Computed values

Crystal; Symmetry; Theory; Theoretical band gap Eg [eV]; expt.
2H-indium arsenide; -; r2SCANh; 0.58; InAs (wurtzite, P63mc): band gap 0.44 eV (nanostructure, 300 K, polarized photocurrent spectroscopy)
Ba2KNaS3; R3m; DFT-HSE06; 3.65; -